Computed values

1. La3O3S in No. 148, at a temperature of 300 K: r²SCAN phonon frequency below which 50% of the heat is carried for a grain size of 100 nm 67 1/cm, phonon frequency below which 90% of the heat is carried for a grain size of 100 nm 130 1/cm
2. GaMgNO in No. 29: r²SCAN electric field gradient (EFG) V_zz at magnesium nuclei -0.82 ×10²¹ V/m², quadrupole asymmetry parameter for magnesium 0.56, magnitude of e²qQ/h at the Mg site 3.95 MHz, highest nuclear quadrupole resonance frequency of magnesium 1.12 MHz, electric field gradient (EFG) V_zz at gallium nuclei 8.12 ×10²¹ V/m², quadrupole asymmetry parameter for gallium 0.02
3. BeCd3O4 in No. 31, at a temperature of 300 K: r²SCAN single-grain lattice thermal conductivity κ_l (a axis, 100 nm grain) 3.2 W/(m·K), κ_L ∥ b (within one 100 nm grain) 2.5 W/(m·K), lattice thermal conductivity along the c axis within a single 100 nm grain 4.1 W/(m·K)
4. AuGd4LiO8 in No. 65: r²SCAN antiferromagnetic transition temperature 8.9 K, mean-field transition temperature T_MF 15 K, Curie-Weiss temperature θ_CW -21 K, energy width of the spin-wave spectrum 1.1 meV, maximum magnon velocity 0.32 km/s
5. IrRuScTi in No. 216, Mössbauer signal from 99Ru nuclei: r²SCAN isomeric shift of ruthenium referred to Ru metal -0.14 mm/s, quadrupolar coupling constant at the Ru nucleus 0.00 mm/s
6. Co2NiSe4 in No. 141: r²SCAN cell length a 6.947 Å, c 9.827 Å
7. AlGaRu in No. 63: PBEsol lowest zone-center optical phonon frequency (negative if imaginary) 129.6 1/cm
8. MoW in No. 129: r²SCAN average volume per atom 15.8 Å³/atom
9. NO2Sc6 in No. 148: r²SCAN bulk modulus B 108 GPa
10. rock-salt PbSe in Fm-3m: HSE06+D3 bulk modulus B 58 GPa [experiment: bulk modulus = 54.1 GPa (298 K)]
11. Bi4S7Sb in No. 8: r2SCAN+rVV10 Bi 6s projected DOS at the Fermi level (states/eV per Bi atom) 0.008, Bi 6p projected DOS at the Fermi level (states/eV per Bi atom) 0.54, Sb 5s projected DOS at the Fermi level (states/eV per Sb atom) 0.007, Sb 5p projected DOS at the Fermi level (states/eV per Sb atom) 0.45, S 3p projected DOS at the Fermi level (states/eV per S atom) 0.076
12. B4 zinc(II) oxide: r2SCANh average volume per atom 11.7 Å³/atom [experiment: volume = 11.90 Å³/atom (298 K, diffraction)]
13. C28H22Cl4N2Pt in No. 2: r2SCAN+rVV10 shifted to the HSE06 gap refractive index n at 50° from [010] (λ = 589 nm) 1.80, refractive index (589 nm, 40° from c) 1.87, refractive index n at 40° from [010] (λ = 589 nm) 1.96
14. rock-salt magnesium telluride, +0.5% uniaxial deformation along [001]: mBEEF optical transition energy (median) 4.917 eV, E_strain 0.163 meV per atom, stress along the uniaxial loading direction (positive for tension) 0.408 GPa
15. FH5NO4PSn in No. 62: r2SCAN+rVV10 (remark: has imaginary modes) largest imaginary phonon frequency -121 1/cm, maximum phonon frequency 3438 1/cm, zone-center wavenumber ν_LO of the highest longitudinal mode 3438 1/cm
16. GeIn2K2O6 in No. 12: r²SCAN magnitude of e²qQ/h at the In site 157 MHz, highest nuclear quadrupole resonance frequency of indium 26.1 MHz, electric field gradient (EFG) V_zz at germanium nuclei 2.40 ×10²¹ V/m², quadrupole asymmetry parameter for germanium 0.46, magnitude of e²qQ/h at the Ge site 11.4 MHz, highest nuclear quadrupole resonance frequency of germanium 1.86 MHz